Simulation summary

tetragonal CuYOSe (P4/nmm) / HSE / cell length a 3.873 angstrom / lattice constant c 8.773 angstrom / density ρ 6.244 g/cm^3 / avg. NN distance rNN 2.373 angstrom; vs experiment: a = 3.879, c = 8.731 Å (tetragonal layered LaCuOS-type, powder XRD)